DFT results

r2SCAN predicts that monoclinic Cs4Cu3F10 (C2, #5) has a stiffness matrix element C11 of 52.6 GPa, a stiffness matrix element C12 of 22.4 GPa, a stiffness matrix element C13 of 25.6 GPa, a stiffness matrix element C22 of 52.7 GPa, a stiffness matrix element C23 of 20.9 GPa and a stiffness matrix element C33 of 47.0 GPa.
r2SCAN predicts that rhombohedral Al2Ca3Te6 (R3, #146) (under biaxial strain of -1% in the (0001) plane) (remark: doubtful: it relaxed to a cell whose proportions differ from the given one's by over 8%) has a minimum optical phonon frequency ω_min at the Γ point (imaginary modes negative) of -29.52 1/cm, an average electronic part of the relative permittivity of 5.388 and a direction-averaged n(0) of 2.321.
r2SCAN+rVV10 predicts that triclinic C26H30N8NiS4 (P-1, #2) has an energy above the ground-state hull of 224 meV per atom, an E_coh of 4.74 eV/atom and a D_calc of 1.52 g/cm³.
r2SCAN gives YSc2Cu4Si4 (Immm) a mean atoms-in-molecules (AIM) charge on Y of 1.64 e, a mean atoms-in-molecules (AIM) charge on Sc of 1.57 e, a mean atoms-in-molecules (AIM) charge on Cu of -0.36 e and a mean atoms-in-molecules (AIM) charge on Si of -0.84 e.
r2SCAN predicts that cubic Si6Tc7U4 (Im-3m, #229) has an interband contribution to ε_2 at 3 eV of 22 and an interband contribution to ε_2 at 5 eV of 11.
perturbation theory (r2SCAN) predicts that rhombohedral AgScSe2 (R-3m, #166) (temperature: 300, bands: hse06, carriers: holes, doping: 19) has a high-frequency dielectric constant ε_∞ used in the AMSET calculation of 9.2.
r2SCAN with HSE06 band edges predicts that thulium at the yttrium position in orthorhombic Y2S3 (yttrium sulfide) (Pnma, #62) (Wyckoff 4c, x = 0.01, y = 0.25, z = 0.19, in the chemical potential limit that most favors the defect) has a formation energy at the VBM for charge state +2 of 0.45 eV, a formation energy at the VBM for charge state +1 of 0.09 eV and a formation energy at the VBM for charge state 0 of 0.12 eV.
r2SCAN+rVV10 gives monoclinic BiSeTe (C2/m, #12) a heat of formation of -0.27 eV/atom.
r2SCAN predicts that trigonal AgIr2Rh3 (P3m1, #156) ([0001] axis strained uniaxially by +0.75%) has a N(E) within ~0.2 eV of E_F of 1.235 states/eV per atom, a strain-induced change in total energy of 0.707 meV per atom and a uniaxial stress (tension positive) of 2.129 GPa.
r2SCAN predicts that orthorhombic BaOSeZn (Cmcm, #63) has a 5p orbital population per Ba atom (occupied states) of 5.9, a Ba 5p-band center vs. VBM (occupied states) of -12.26 eV, a 3d orbital population per Zn atom (occupied states) of 9.9, a Zn 3d-band center vs. VBM (occupied states) of -6.12 eV, a 2p orbital population per O atom (occupied states) of 5.4 and an O 2p-band center vs. VBM (occupied states) of -2.51 eV.
r2SCAN gives hexagonal AsPt4Sb3 (P-6m2, #187) a reflectivity at 450 nm of 61 %, a reflectivity at 550 nm of 66 %, a reflectivity at 633 nm of 72 % and a reflectivity at 650 nm of 73 %.
HSE06 gives tetragonal Ag2Cu3Ta (P4mm, #99) (pressurized to 16 GPa) a cell volume per atom of 13.5 Å³ per atom.
r2SCAN gives tetragonal MgZr4 (I4/m, #87) an interband contribution to ε_2 at 0.5 eV of 81, an interband contribution to ε_2 at 0.75 eV of 66, an interband contribution to ε_2 at 1 eV of 56, an interband contribution to ε_2 at 1.25 eV of 39, an interband contribution to ε_2 at 1.5 eV of 31 and an interband contribution to ε_2 at 2 eV of 21.
optB86b-vdW predicts that trigonal SeTe (P3_121, #152) has an energy of the isolated chain relative to the most stable bulk phase of 219 meV/Å.
vdW-DF2 gives 1T-vanadium diselenide a compression modulus of 31 GPa. Experimentally, it has a bulk modulus of 46.5 GPa (1T trigonal, 300 K, high-pressure powder x-ray diffraction).
r2SCAN gives spinel cadmium gallate a minimum Ga–O interatomic distance of 2.01 Å and a minimum Cd–O interatomic distance of 2.13 Å.